Calculated properties

We ran evGW0 on chalcopyrite BeSnP2 and found that its calculated band gap is 1.88 eV.
When Sc6CS2 (P2_1/c) is calculated with r2SCAN meta-GGA, the shear modulus is 52.1 GPa, the Young's modulus is 129 GPa, the Poisson ratio is 0.24, the density is 3.41 g/cm³, the hydrostatic bulk modulus is 80.9 GPa and the universal anisotropy index is 0.25.
When LaAl2C2 (P-3m1) is calculated with rMS-RPBEl, the density of states within about 0.2 eV of the Fermi level is 0.243 states/eV per atom.
We ran PBEsol+U on Ba3ZnIrO6 (C2/c) and found that its electronic permittivity is 6.09, its ionic permittivity is 12.0, its refractive index is 2.47, its birefringence is 0.436, its reflectance below the gap is 0.179 and its electronic polarisability is 25.0 Å³ per formula unit.
We ran DFT (PBEsol) on ZrPd2Sn (P6_3/mmc) and found that its lowest optical phonon at the zone centre (negative if imaginary) is 64.21 cm⁻¹, its resistivity from phonons at 300 K (in the basal plane) is 31.61 μΩ cm, its resistivity from phonons at 300 K (along c) is 98.23 μΩ cm, its electron-phonon coupling constant λ is 0.554 and its electrons' mean free path at 300 K is 4.948 nm. Experimentally, ZrPd2Sn (I4/mmm) has an electron–phonon coupling constant of 0.49 (by McMillan's formula, inverted McMillan formula from Tc and the Debye temperature).
We ran r2SCAN meta-GGA on Mo2PdIr5 (Amm2) and found that its calculated band gap is 0.00 eV.
We ran r²SCAN+U+rVV10 on VBr2 (P-3m1) (T/K = 300) and found that its lattice thermal conductivity (a) is 14 W/(m K), its lattice thermal conductivity (b) is 14 W/(m K) and its lattice thermal conductivity (c) is 1.3 W/(m K).
We ran DFT (PBEsol) on RbLiS (P4/nmm) (remark: without LO-TO splitting) and found that its top optical phonon is 392 cm-1.
When CrAg3Te4 (P-43m) is calculated with PET-OMat-S (machine-learned potential), the shear modulus (Hill average) is 14.12 GPa, the Young's modulus (Hill average) is 35.05 GPa, the elastic constant C11 is 34.57 GPa, the elastic constant C12 is 16.53 GPa, the elastic constant C44 is 19.07 GPa and the Poisson's ratio (Hill average) is 0.241.
When Ni3Cr4NbO12 (P1) (transition: Curie) is calculated with HSE06 fit to orders, the mean-field Curie temperature by the fit to orders in HSE06 is 209 K, the Curie-Weiss temperature by the fit to orders in HSE06 is -127 K, the magnon bandwidth by the fit to orders in HSE06 is 64 meV and the spin-wave stiffness by the fit to orders in HSE06 is 166 meV Å².
When SiSn (I2_12_12_1) is calculated with MS-PBEl, the calculated band gap is 0.47 eV.
When the Ba7Al4Ge9 (111) surface (Fmm2) (Ge-terminated, with Ge and Ge beneath) is calculated with r2SCAN meta-GGA, the work function is 3.62 eV.
We ran r2SCAN meta-GGA on SrCaAgGa (Amm2) and found that its mean Bader basin volume (Sr) is 22.6 Å³, its mean Bader basin volume (Ca) is 17.5 Å³, its mean Bader basin volume (Ag) is 38.2 Å³ and its mean Bader basin volume (Ga) is 38.2 Å³.
When ErRhIn5 (P4/mmm) is calculated with DFT (PBEsol), the reflectance at 589 nm is 61.77 %, the refractive index at 589 nm is 3.122, the extinction coefficient at 589 nm is 3.959, the refractive index at 193 nm is 1.073 and the extinction coefficient at 193 nm is 2.164.
We ran r2SCAN meta-GGA on CaPd4SnP2 (P4/mmm) and found that its width of hyperbolic range is 0.00 eV and its mean interband ε2 from 800 to 2500 nm is 24.
We ran a photovoltaic cell's simulation (drift-diffusion, with HSE06's gap and AMSET on r²SCAN's bands) on TeS2 (C2) (light: 520, lifetime: 1, gap: HSE06, bands: semilocal) and found that its cell efficiency under the laser at 520 nm is 46.5 %, its open-circuit voltage under the laser at 520 nm is 1.32 V, its short-circuit current per watt under the laser at 520 nm is 412 mA/W and its fill factor under the laser at 520 nm is 86 %.
When Sr5Bi2Te2S6 (P-3m1) is calculated with r²SCAN + SOC (remark: The undoped crystal's own electrons and holes change the coefficient by 10 μV/K or more up to 10¹⁸ per cm³ at 600 K and up to 10¹⁹ at 900 K, and the second set's often at heavier doping and lower temperature too. Those values, of which some even have their sign reversed, hang on the gap, and on giving electrons and holes the same relaxation time. r2SCAN usually makes a gap too narrow. HSE06 gives these bands a gap of 0.61 eV), the undoped Seebeck coefficient with scattering by density of states (300 K) is -726 μV/K, the undoped Seebeck coefficient with scattering by density of states (600 K) is -405 μV/K and the undoped Seebeck coefficient with scattering by density of states (900 K) is -280 μV/K.
We ran r2SCAN meta-GGA on Hf5CuPb3 (P6_3/mcm) and found that its mean Bader basin volume (Hf) is 16.9 Å³, its mean Bader basin volume (Cu) is 18.6 Å³ and its mean Bader basin volume (Pb) is 29.1 Å³.
We ran PET-OMat-S (machine-learned potential) on neutral V_Ti in TiTaCr4 (F-43m) (24-atom supercell, referenced to the pure elements) and found that its defect formation energy is 4.67 eV.
We ran r2SCAN meta-GGA on the (Ga_Al–Si_Al) defect complex in alpha-Al2O3 (R-3c) and found that its transition level above valence band (+1/-1) is 6.20 eV.
We ran r²SCAN+rVV10 on Ba2BeP2 (Ibam) and found that its mean Bader charge (Ba) is 1.30 e, its mean Bader charge (Be) is 1.54 e and its mean Bader charge (P) is -2.07 e.
When EuPt2 (Fd-3m) is calculated with DFT (PBEsol), the phonon-limited resistivity at 300 K is 23.0 μΩ cm.
When Mg3InGaO6 (R3m) is calculated with r²SCAN+D3(BJ)-ATM, the lowest optical phonon at the zone centre (negative if imaginary) is 63.95 cm⁻¹, the mean electronic relative permittivity is 3.320, the long-wavelength refractive index (mean over directions) is 1.822 and the birefringence (extraordinary less ordinary index) is -0.053.
We ran r²SCAN with HSE06 band edges on BiCd on amorphous SiO2 (remark: a learned potential made the glass; doubtful) and found that its hole barrier is 5.19 eV.